C2H4N2O2 (space group P21/c); r²SCAN+rVV10; energy above the ground-state hull 459 meV atom⁻¹; E_coh 4.23 eV/atom; mass per unit volume 1.68 g cm⁻³
tetragonal Tb2MgGe2 (space group P4/mbm, No. 127); hybrid DFT (HSE06); intrinsic S at T = 300 K (DOS scattering model) 6 μV K⁻¹; intrinsic S at T = 600 K (DOS scattering model) 7 μV K⁻¹; intrinsic S at T = 900 K (DOS scattering model) 6 μV K⁻¹
full-Heusler ScPd2Sn, +1% uniaxial strain along [001]; DFT (r2SCAN); ρab (phonon-limited, 300 K) 48.48 uOhm cm; phonon contribution to the c-axis resistivity at 300 K 46.63 uOhm cm; electron-phonon coupling constant λ 0.770; electron mean free path at 300 K 3.648 nm [measured: unstrained ScPd2Sn (Fm-3m): electron–phonon coupling constant 0.52 (polycrystal, by McMillan's formula, inverted McMillan formula from Tc and the Debye temperature); unstrained ScPd2Sn (Fm-3m): resistivity 86.38 μΩ cm (polycrystal, 300 K, ac van der Pauw four-probe)]
tetragonal Sr2BiNiO6 (space group I4/m, No. 87); r²SCAN+U (remark: without LO-TO splitting); highest Γ-point phonon frequency 621 cm-1
rhombohedral BiI3 (space group R-3, No. 148), Eu_{Bi} center; r²SCAN+rVV10 with HSE06 band edges (remark: further charges may be stable); ZPL energy for electron capture by the 0 charge state 1.81 eV; relaxation energy E_rel (electron capture, initial charge 0) 0.30 eV; mean phonon energy ħω for electron capture at q = 0 13 meV; lower limit on the Huang–Rhys factor for electron capture by a center of charge 0 22.9; classical ΔEb for nonradiative electron capture at charge 0 1.89 eV; emission maximum assuming radiative electron capture by a center of charge 0 1.51 eV
orthorhombic Al3BO6 (space group Pnma, No. 62); DFT (r2SCAN); magnetization M 0.00 Bohr magnetons per atom
orthorhombic BaMoOF4 (space group Pbcm, No. 57); r²SCAN+U; bulk modulus B0 50 GPa
CaRh3C (space group Pm-3m); DFT (r2SCAN); density of electronic states at εF 0.72 per eV per atom
cubic Fr2KYBr6 (space group Fm-3m, No. 225); hybrid DFT (HSE06); unit-cell parameter a 11.89 Å; mass per unit volume 4.167 g cm⁻³; average distance from each atom to its closest neighbor 3.104 Å; minimum interatomic distance 2.780 Å
tetragonal Ba2ZnGa7 (space group P-4m2, No. 115); isotropic Eliashberg theory in r²SCAN; isotropic Eliashberg Tc 0.1 K
triclinic C11H19Cl2NO3RuS2 (space group P-1, No. 2); r²SCAN+rVV10; E_form -0.31 eV/atom
orthorhombic I, on the r2SCAN+rVV10 structure; HSE06 with spin-orbit coupling; calculated Eg 1.43 eV [measured: band gap 1.24 eV]
trigonal KNaPH (space group P3m1, No. 156), Ba_{K} center, 1 in 18; r²SCAN+rVV10 (remark: doubtful); net spin magnetic moment per cell 0.500 μ_B; max. atomic spin moment ms 0.019 μ_B
Cu2PtO4 (space group C2/m); r²SCAN+U; energy above the ground-state hull 103 meV atom⁻¹; mass per unit volume 8.28 g cm⁻³; SOC-corrected formation energy -0.687 eV/atom
trigonal SrPaUS6 (space group P-31c, No. 163); r²SCAN+rVV10; onset of opposite-spin states below the top of the valence band 0.55 eV; E_CBM(opposite spin) − E_CBM 0.45 eV
BaHfAs2 (space group P63/mmc), neutral Hf vacancy, 32-atom cell, from the pure elements; r²SCAN+D3(BJ)+SOC (remark: doubtful: it includes the strain energy of another functional's geometry); formation energy E_f 6.08 eV
CuGa(Te1−xSex)2 (x = 0.375) (space group I-42d, No. 122), random alloy; hybrid DFT (HSE06); calculated Eg 1.19 eV [measured: undoped CuGaTe1.25Se0.75 (alloy, chalcopyrite, I-42d): band gap 1.44 eV]
monoclinic Ba2GaGeN (space group P2_1/m, No. 11); HSE06 + SOC; Seebeck coefficient along the maximum-conductivity direction at zero doping and T = 300 K 490 μV K⁻¹; Seebeck coefficient along the maximum-conductivity direction at zero doping and T = 600 K 287 μV K⁻¹; Seebeck coefficient along the maximum-conductivity direction at zero doping and T = 900 K 211 μV K⁻¹; undoped Seebeck coefficient along the second-best conducting direction at 300 K -391 μV K⁻¹; undoped Seebeck coefficient along the second-best conducting direction at 600 K -268 μV K⁻¹; undoped Seebeck coefficient along the second-best conducting direction at 900 K -231 μV K⁻¹
orthorhombic AlMoO4 (space group Cmmm, No. 65); Boltzmann equation in r²SCAN+U; relative contribution of phonon coherences to the lattice thermal conductivity at 300 K (BTE, r2SCAN+U) 1.93 %; r2SCAN+U BTE mode-averaged phonon linewidth normalized by frequency at 300 K 1.57 %
Mn4Co3Pt (space group P4/mmm); DFT (LDA); stiffness matrix element C13 213.6 GPa; stiffness matrix element C33 310.9 GPa; stiffness matrix element C44 136.0 GPa; max. atomic spin moment ms 3.100 μ_B; magnetocrystalline anisotropy energy (MAE, easy axis positive) 0.456 meV atom⁻¹; MCA energy density (+ easy axis, − easy plane) 6.341 MJ/m³
KLaCr2O8 (space group P21/c); DFT (r2SCAN); main component Vzz of the EFG tensor at K 1.06 ×10²¹ V/m²; K-site field-gradient asymmetry parameter 0.47; magnitude of CQ(K) 1.54 MHz; highest NQR transition frequency for K 0.798 MHz; main component Vzz of the EFG tensor at La 11.0 ×10²¹ V/m²; La-site field-gradient asymmetry parameter 0.70
tetragonal LaOI (space group P4/nmm, No. 129); r²SCAN+rVV10; calculated smallest direct gap including spin–orbit coupling (SOC) 3.42 eV [measured: optical gap 4.82 eV (powder, diffuse reflectance edge)]
tetragonal Hf6CoCu (space group I4/mmm, No. 139); DFT (r2SCAN); calculated energy gap including spin-orbit interaction 0.00 eV
orthorhombic Pd13Bi3 (space group Amm2, No. 38); DFT (r2SCAN); average Bader charge of Pd -0.16 e; average Bader charge of Bi 0.68 e